Calculated properties

TaNb14Rh (P4/mmm) | r²SCAN | shear modulus 48.7 GPa | Young modulus 134 GPa | lateral contraction ratio ν 0.38 | mass density 9.30 g/cc | K 185 GPa | A^U 0.65
MgO (Fm-3m), B on Mg's site next to Ga on Mg's site | r²SCAN | binding energy of the complex (positive means attraction) for (B_{Mg}–Ga_{Mg})^+2 formed from B_{Mg}^+1 + Ga_{Mg}^+1 0.02 eV | binding energy of the complex (positive means attraction) for (B_{Mg}–Ga_{Mg})^0 formed from B_{Mg}^+1 + Ga_{Mg}^-1 1.33 eV
Ni2CoAl4 (P4/mmm) | WC | magnetization M 0.1 μB per atom
Sr2AuP (R-3m) | GGA-PBEsol | lowest zone-center optical phonon frequency (negative if imaginary) 66.54 1/cm
dicalcium cuprate (Ca2CuO3) (Immm) | GGA-PBEsol | cell volume per atom 12 Å^3/atom [lab value: volume = 12.56 Å³/atom (diffraction)]
Ni2MnTe3 (C2/m) | r²SCAN | ρλ along the worst axis 42.7 ×10⁻¹⁶ Ω m² | current spin polarisation P 21 %
melt-quenched amorphous Al0.44Ta0.31Hf0.25O1.935 | r²SCAN with HSE06's shift (remark: a learned potential made the glass) | calculated Eg (Tauc) 4.96 eV | refractive index (633 nm) 1.957
CsGdSeS (P2/c), superlattice period 2 + 2 | HSE | calculated band gap Eg 2.5 eV